DFT results

Q: What does r2SCAN meta-GGA give for RbCu2VS4 in Ama2, no. 40?
A: The average volume per atom is 23.0 Å³ per atom.
Measurements on RbCu2VS4 (Ama2) find a volume of 22.71 Å³/atom (293 K, diffraction).

Q: What does r2SCAN+rVV10 give for Pb3S2Cl2 in C2/m, no. 12?
A: The energy above hull (E_hull) is 86 meV atom⁻¹, the cohesive energy Ec is 3.51 eV/atom, the mass per unit volume is 5.69 g/cm3 and the formation energy with SOC is -0.822 eV/atom.